DFT results

We ran BEEF-vdW on U3RuRh2Sn3 (space group P-6) (+1% biaxial strain in the (0001) plane) and found that its density of states within about 0.2 eV of the Fermi energy is 1.435 states/eV per atom, its electron spin polarization in an energy window around EF is 70.41 %, its highest spin moment of any atom is 2.149 μ_B, its energy relative to the unstrained structure is 1.510 meV atom⁻¹ and its ⟨σ∥⟩ (tension positive) is 1.375 GPa.

When V3Zn2O8 (space group P1) is calculated with r²SCAN+U and HSE06 (remark: signs depend on the cell's orientation), the piezoelectric modulus d21 is 0.0 pC/N, the piezoelectric modulus d22 is 0.1 pC/N, the piezoelectric modulus d23 is -0.2 pC/N, the piezoelectric modulus d24 is -0.2 pC/N, the piezoelectric modulus d25 is -1.2 pC/N and the piezoelectric modulus d26 is -0.3 pC/N.

When PdNiLaGe2 (space group P4/nmm) is calculated with r2SCAN meta-GGA, the hyperbolic window width is 0.00 eV and the mean interband ε″ (800–2500 nm) is 32.

We ran HSEsol on the β-TaNO(100) surface (space group P21/c) (4.9 Å slab) and found that its computed lowest direct band-gap energy E_dir is 2.217 eV. Experimentally, bulk TaNO (P21/c) has a smallest direct gap of 2.67 eV (powder, optical).